First-principles data

Compound & Symmetry & Functional & Base-10 logarithm of the solubility in mol/kg at pH 13 and a potential of 1 V \\
\hline
eringaite (calcium scandium silicate) & - & a Pourbaix diagram (r²SCAN, with tabulated energies of ions and oxides) & -6.7 \\
Ca3In2Si3O12 & Ia-3d & a Pourbaix diagram (r²SCAN, with tabulated energies of ions and oxides) & -4.0 \\